NbCo2Al in P4/mmm, on the lattice of NbRu2Al; DFT (PBEsol); net moment 0.5 μB per atom [expt.: unstrained NbCo2Al (Fm-3m): saturation moment per atom 0.3375 μB]
Sr2TmNbO6 in Imm2; r2SCAN meta-GGA (remark: 4f levels left out); calculated least direct gap 3.55 eV